{"formula": "Sr3AsP", "sg": "P2_1/c", "xc": "r²SCAN+rVV10", "entropy of lattice vibrations at 50 K [J/(mol K)]": 27.0, "entropy of lattice vibrations at 100 K [J/(mol K)]": 77.5, "entropy of lattice vibrations at 200 K [J/(mol K)]": 150.5, "entropy of lattice vibrations at 298 K [J/(mol K)]": 197.5, "entropy of lattice vibrations at 600 K [J/(mol K)]": 283.0, "entropy of lattice vibrations at 1000 K [J/(mol K)]": 346.5}
{"formula": "Ga0.46Zn0.37W0.17O1.57 glass", "xc": "r²SCAN+rVV10", "remark": "a learned potential made the glass", "vibrational entropy at 300 K [k_B per atom]": 2.55, "zero-point energy [meV/atom]": 68.7}
{"formula": "Au2Zn4Sn", "sg": "P4_2/mnm", "xc": "DFT-r2SCAN", "energy above the hull (EAH) [meV/atom]": 99, "cohesive energy [eV/atom]": 2.36, "density of states at the Fermi energy [per eV per atom]": 0.32, "band value of the electronic specific heat coefficient [mJ/(mol K²)]": 5.25, "mass density [g cm⁻³]": 10.26, "formation energy per atom including spin-orbit coupling [eV/atom]": -0.080}
{"formula": "oP10-FeB4", "xc": "PBEsol+DMFT", "γ_el [mJ/(mol K²)]": 5.055, "expt.": "Sommerfeld coefficient 10.2 mJ/(mol K²) (from the specific heat)"}
{"formula": "MnIn2AlSe6", "sg": "C2/c", "xc": "r²SCAN+rVV10", "energy above the hull (EAH) [meV/atom]": 83, "cohesive energy [eV/atom]": 3.58, "density of states at the Fermi energy [per eV per atom]": 0.09, "band value of the electronic specific heat coefficient [mJ/(mol K²)]": 2.0, "mass density [g cm⁻³]": 5.36}
{"formula": "Y3Ga2Ge3", "sg": "I4cm", "xc": "DFT-r2SCAN", "energy above the hull (EAH) [meV/atom]": 3, "cohesive energy [eV/atom]": 4.51, "density of states at the Fermi energy [per eV per atom]": 0.41, "band value of the electronic specific heat coefficient [mJ/(mol K²)]": 7.76, "mass density [g cm⁻³]": 6.13}
{"formula": "Hf0.51Zr0.4Sr0.09O1.91 glass", "xc": "r²SCAN+rVV10", "remark": "a learned potential made the glass", "vibrational entropy at 300 K [k_B per atom]": 2.44, "zero-point energy [meV/atom]": 66.3}
{"formula": "La6CoIn", "sg": "C2/m", "xc": "DFT-r2SCAN", "energy above the hull (EAH) [meV/atom]": 85, "cohesive energy [eV/atom]": 3.98, "density of states at the Fermi energy [per eV per atom]": 0.98, "band value of the electronic specific heat coefficient [mJ/(mol K²)]": 18.48, "mass density [g cm⁻³]": 6.33}
{"formula": "La2NiGa", "sg": "Amm2", "case": "double counting: fixed, bands: r2scan, kelvin: 600", "xc": "r²SCAN+DMFT at 600 K with a fixed double counting", "magnetic-ion character at the poorer band edge in DMFT, set to 0 if gapless or if a wide band determines the gap [%]": 0.00, "electronic heat capacity coefficient by DMFT [mJ/(mol K²)]": 9.32}
{"formula": "Hf2Zr4In3C3", "sg": "C2/c", "xc": "DFT-r2SCAN", "energy above the hull (EAH) [meV/atom]": 0.0, "cohesive energy [eV/atom]": 6.29, "density of states at the Fermi energy [per eV per atom]": 0.25, "band value of the electronic specific heat coefficient [mJ/(mol K²)]": 7.0, "mass density [g cm⁻³]": 8.42, "formation energy per atom including spin-orbit coupling [eV/atom]": -0.831}
{"formula": "CoRuP2", "sg": "P2_1/m", "xc": "PBEsol+DMFT", "γ_el [mJ/(mol K²)]": 2.840}
{"formula": "La4SbTe3", "sg": "I4/mmm", "xc": "r²SCAN+rVV10", "energy above the hull (EAH) [meV/atom]": 2, "cohesive energy [eV/atom]": 5.19, "density of states at the Fermi energy [per eV per atom]": 0.55, "band value of the electronic specific heat coefficient [mJ/(mol K²)]": 10.40, "mass density [g cm⁻³]": 6.47, "formation energy per atom including spin-orbit coupling [eV/atom]": -1.782}
{"formula": "MnPt2", "sg": "I41/amd", "xc": "DFT-r2SCAN", "constant-volume heat capacity at 50 K [J/(mol K)]": 25.5, "constant-volume heat capacity at 100 K [J/(mol K)]": 52.5, "constant-volume heat capacity at 200 K [J/(mol K)]": 68.1, "constant-volume heat capacity at 298 K [J/(mol K)]": 71.7, "constant-volume heat capacity at 600 K [J/(mol K)]": 74.1, "constant-volume heat capacity at 1000 K [J/(mol K)]": 74.4}
{"formula": "Ti11Au4Zn9", "sg": "Cmmm", "xc": "DFT-r2SCAN", "energy above the hull (EAH) [meV/atom]": 63, "cohesive energy [eV/atom]": 3.56, "density of states at the Fermi energy [per eV per atom]": 0.50, "band value of the electronic specific heat coefficient [mJ/(mol K²)]": 28.3, "mass density [g cm⁻³]": 8.21, "formation energy per atom including spin-orbit coupling [eV/atom]": -0.306}
{"formula": "Mo2CoPt", "sg": "I4/mmm", "xc": "PBEsol+DMFT", "γ_el [mJ/(mol K²)]": 10.588}
{"formula": "La3Rh2AgIn3", "sg": "P-62m", "xc": "DFT-r2SCAN", "energy above the hull (EAH) [meV/atom]": 18, "cohesive energy [eV/atom]": 4.35, "density of states at the Fermi energy [per eV per atom]": 0.67, "band value of the electronic specific heat coefficient [mJ/(mol K²)]": 14.13, "mass density [g cm⁻³]": 8.27}
{"formula": "VBO4", "sg": "P2/c", "xc": "harmonic phonons in HSE06 (as a correction to r²SCAN's)", "phonon entropy at 298 K calculated with the HSE06 hybrid functional [J/(mol K)]": 87.6, "lattice heat capacity at 298 K from HSE06 harmonic phonons [J/(mol K)]": 90.0, "first phononic band gap edge ratio ω_top/ω_bottom from HSE06 (1 when there is no gap)": 1.36, "ω_max(Γ) (HSE06, no LO-TO splitting) [cm⁻¹]": 1168, "HSE06 most negative phonon frequency (0 if no imaginary modes) [cm⁻¹]": 0, "minimum Γ-point optical mode frequency with the HSE06 hybrid functional (imaginary modes negative) [cm⁻¹]": 44}
{"formula": "Ti6Sn2O", "sg": "I4/mmm", "xc": "DFT-r2SCAN", "energy above the hull (EAH) [meV/atom]": 63, "cohesive energy [eV/atom]": 5.04, "density of states at the Fermi energy [per eV per atom]": 0.70, "band value of the electronic specific heat coefficient [mJ/(mol K²)]": 14.94, "mass density [g cm⁻³]": 6.16, "formation energy per atom including spin-orbit coupling [eV/atom]": -0.880}
{"formula": "Ba6SnO2", "sg": "C2/m", "xc": "r²SCAN+rVV10", "energy above the hull (EAH) [meV/atom]": 110, "cohesive energy [eV/atom]": 3.95, "density of states at the Fermi energy [per eV per atom]": 0.38, "band value of the electronic specific heat coefficient [mJ/(mol K²)]": 7.92, "mass density [g cm⁻³]": 4.39, "formation energy per atom including spin-orbit coupling [eV/atom]": -1.451}
{"formula": "Sc2IrPd3Sn4", "sg": "P-4m2", "xc": "DFT-r2SCAN", "energy above the hull (EAH) [meV/atom]": 240, "cohesive energy [eV/atom]": 4.54, "density of states at the Fermi energy [per eV per atom]": 0.62, "band value of the electronic specific heat coefficient [mJ/(mol K²)]": 14.7, "mass density [g cm⁻³]": 8.62, "formation energy per atom including spin-orbit coupling [eV/atom]": -0.486}
{"formula": "CeNi9Ge4", "sg": "I4/mcm", "xc": "DFT-r2SCAN", "energy above the hull (EAH) [meV/atom]": 13, "cohesive energy [eV/atom]": 4.76, "density of states at the Fermi energy [per eV per atom]": 0.87, "band value of the electronic specific heat coefficient [mJ/(mol K²)]": 28.6, "mass density [g cm⁻³]": 8.77, "expt.": "CeNi9Ge4 (phase not stated): Sommerfeld coefficient 5502 mJ/(mol K²) (0.08 K, C/T at 80 mK, non-Fermi-liquid, still temperature dependent)"}
{"formula": "LiCu2BP2O8(OH)2", "sg": "C2/c", "xc": "DFT-r2SCAN", "constant-volume heat capacity at 50 K [J/(mol K)]": 36, "constant-volume heat capacity at 100 K [J/(mol K)]": 101, "constant-volume heat capacity at 200 K [J/(mol K)]": 202, "constant-volume heat capacity at 298 K [J/(mol K)]": 270, "constant-volume heat capacity at 600 K [J/(mol K)]": 369, "constant-volume heat capacity at 1000 K [J/(mol K)]": 409}
{"formula": "Ni2FeSe4", "sg": "C2/m", "xc": "DFT-r2SCAN", "constant-volume heat capacity at 50 K [J/(mol K)]": 53.2, "constant-volume heat capacity at 100 K [J/(mol K)]": 118.3, "constant-volume heat capacity at 200 K [J/(mol K)]": 156.8, "constant-volume heat capacity at 298 K [J/(mol K)]": 165.9, "constant-volume heat capacity at 600 K [J/(mol K)]": 172.2, "constant-volume heat capacity at 1000 K [J/(mol K)]": 173.6}
{"formula": "Ta3Cr3C", "sg": "Fd-3m", "xc": "DFT-r2SCAN", "energy above the hull (EAH) [meV/atom]": 92, "cohesive energy [eV/atom]": 6.20, "density of states at the Fermi energy [per eV per atom]": 0.14, "band value of the electronic specific heat coefficient [mJ/(mol K²)]": 2.31, "mass density [g cm⁻³]": 12.57, "formation energy per atom including spin-orbit coupling [eV/atom]": -0.214}